1. tetragonal Ga6Ce (space group P4/nbm, #125): r²SCAN reflectance trough wavelength 660 nm, reflectance R(λ_dip) 58 %
2. monoclinic Mo2EuLiO8 (space group P2/c, #13): r²SCAN total magnetic moment per atom 0.50 μB per atom
3. tetragonal Al2CO (aluminum monoxycarbide) (space group P-4m2, #115): r²SCAN (remark: signs depend on the cell's orientation) e15 0.18 C/m², e31 0.60 C/m²
4. CuGaS2 (space group F-43m): GGA-PBEsol formation energy from the elements -0.52 eV per atom
5. tetragonal In4AgLa5 (space group P4/mmm, #123): r²SCAN bulk modulus B 50 GPa
6. Ag3P11 (space group Cm), O on P's site, site 2a at 0.81 0 0.04, in the growth that favours it most: r2SCAN with HSE06 band edges E_f(q = +1, EF = E_VBM) 1.03 eV, E_f(q = 0, EF = E_VBM) 1.94 eV, E_f(q = -1, EF = E_VBM) 2.54 eV
7. bixbyite Al2O3 (space group Ia-3): harmonic phonons in HSE06 (as a correction to r2SCAN's) HSE06 frequency of the softest zone-centre optic mode (negative when imaginary) 248 cm⁻¹, HSE06 highest zone-center phonon frequency without the non-analytical correction 826 cm⁻¹, ω_min of primitive-cell-doubling phonons (HSE06, negative if imaginary) 152 cm⁻¹, minimum phonon frequency ω_min from the HSE06 hybrid functional (negative if imaginary, otherwise 0) 0 cm⁻¹, maximum phonon frequency (HSE06) 887 cm⁻¹, average vibrational frequency calculated with the HSE06 hybrid functional 493 cm⁻¹; vs expt.: Al2O3 (corundum, R-3c): highest zone-centre phonon = 751 cm⁻¹ (ceramic, Raman backscattering)
8. cadmium germanium phosphide chalcopyrite, (001)-plane biaxial strain: +4.5%: LDA cell volume per atom 22.5 Å^3/atom; vs expt.: unstrained CdGeP2 (I-42d): volume = 22.15 Å³/atom (diffraction)
9. cubic Zn13Eu (space group Fm-3c, #226), Eu-151 Moessbauer spectrometry: r²SCAN Eu isomer shift relative to EuF3 -11.6 mm/s, e²qQ for Eu 0.00 mm/s
10. GeRuSiO6 (space group P1): r²SCAN total magnetic moment per atom 0.01 μB per atom
11. SrYIr4 (space group F-43m): r²SCAN rigidity modulus 63.5 GPa, modulus of elasticity 171 GPa, negative ratio of transverse to axial strain 0.35, density ρ 14.2 g cm⁻³, bulk modulus −V(∂P/∂V) 186 GPa, universal anisotropic index 0.15
12. monoclinic CuPtY2 (space group P21/m, #11): r²SCAN formation energy from the elements -0.84 eV per atom
13. orthorhombic Ag4Sc3Si4 (space group Immm, #71): r²SCAN unscreened plasma frequency 2.86 eV, Fermi-surface rms average of vF 4.77 ×10⁵ m/s, ρ0λ product 31.9 ×10⁻¹⁶ Ω m², lowest Drude plasma frequency 1.96 eV, maximum plasma energy ħω_p 3.60 eV, ρλ product along the best axis 22.9 ×10⁻¹⁶ Ω m²
14. monoclinic C16H6CoN10 (space group P21/c, #14): r2SCAN+rVV10 shifted to the HSE06 gap refractive index at 589 nm for light polarized at 39° to a 1.58, index of refraction along b at a wavelength of 589 nm 1.82, refractive index at 589 nm at 14° to the c axis 1.85
15. orthorhombic Al2YLaO6 (space group Imm2, #44), under 6 GPa pressure: SevenNet-0 (machine-learned potential) cell volume per atom 10.5 Å^3/atom
16. Ca2GeSiN4 (space group I-4), Ca on Ge's site: HSE trap level Et − Ev (0/-) 1.32 eV, trap depth Ec − Et (0/-) 3.69 eV, trap level Et − Ev (-/2-) 1.83 eV, trap depth Ec − Et (-/2-) 3.17 eV
17. triclinic Sb2F13 (012) surface (space group P-1, #2), F termination above F, Sb, F, F and F: r2SCAN+rVV10 (remark: The work function lies outside the usual range, so it may be wrong) work function 11.00 eV
18. triclinic Li2C2O2N8·4H2O (space group P-1, #2): r2SCAN+rVV10 elastic constant C24 -10.0 GPa, elastic constant C25 4.6 GPa, elastic constant C26 -6.8 GPa, elastic constant C34 -1.9 GPa, elastic constant C35 -10.5 GPa, elastic constant C36 -8.1 GPa
19. GaAlAsP (space group R3m), at 600 K: r²SCAN third-order anharmonic force in classically sampled thermal configurations as a percent of the harmonic force 21, % of heat-carrying phonon scattering from 4ph processes 15, percent of lattice heat conduction due to interband phonon tunneling 0.00
20. stannite silver zinc tin sulfide (001) surface: r2SCAN+rVV10 surface electron affinity (semilocal DFT) 4.51 eV, surface semilocal IP 5.16 eV
21. PaTcH5 (space group Immm): r²SCAN mean atoms-in-molecules (AIM) basin volume for Pa 18.1 Å³, mean atoms-in-molecules (AIM) basin volume for Tc 15.5 Å³, mean atoms-in-molecules (AIM) basin volume for H 5.0 Å³
22. orthorhombic AgYCaTe2Se (space group Cmcm, #63): r2SCAN+rVV10 average electron effective mass 0.66 m0
23. cubic ZnCuRhY (space group F-43m, #216), in the unit cell of YRhPdZn: OFR2 DOS within ~0.2 eV of EF 0.573 states/eV per atom, Fermi-surface average of vF 5.599 10⁵ m/s
24. CaSO4 (space group I41/amd): r²SCAN valence-band hole effective mass within the ab plane 2.9 m0, hole effective mass along c 10 m0
25. cubic AlCoPtTi (space group F-43m, #216): PET-OMat-S (machine-learned potential) (remark: not the ground state) cell volume per atom 14.1 Å^3/atom
26. monoclinic RuCaO4F (space group C2/m, #12): r²SCAN calculated minimum vertical gap between the valence and conduction bands 0.27 eV
27. tetragonal InCuMg6 (space group I4/mmm, #139): r²SCAN g(EF) 0.36 per eV per atom
28. RbRuH2Cl8 (space group P-1): r2SCAN+rVV10 n(Rb 4p) per atom summed over filled states 6.0, rubidium 4p band centre (filled states only, valence band top at zero) -8.65 eV, n(Ru 4d) per atom summed over filled states 6.0, ruthenium 4d band centre (filled states only, valence band top at zero) -3.58 eV, n(H 1s) per atom summed over filled states 0.4, hydrogen 1s band centre (filled states only, valence band top at zero) -5.11 eV
29. orthorhombic PtC4N2H16Cl6 (space group Immm, #71): r2SCAN+rVV10 n(C 2p) per atom summed over filled states 3.2, carbon 2p band centre (filled states only, valence band top at zero) -4.35 eV, n(Cl 3p) per atom summed over filled states 5.4, chlorine 3p band centre (filled states only, valence band top at zero) -1.45 eV
30. Fm-3m ScSb(100) on F-43m GaAs(110): r2SCAN+rVV10 (remark: this method failed a lab check: work of separation) work per unit area to separate the interface into two free surfaces 0.57 J/m^2
31. Nb16.8Si13.7O69.5 glass: r2SCAN+rVV10 (remark: a learned potential made the glass; the cells have voids) density ρ 3.30 g cm⁻³
32. monoclinic BaAgSe2O6 (space group C2/c, #15): r²SCAN elastic constant C11 29.1 GPa, elastic constant C12 26.2 GPa, elastic constant C13 21.6 GPa, elastic constant C22 107 GPa, elastic constant C23 59.1 GPa, elastic constant C33 85.9 GPa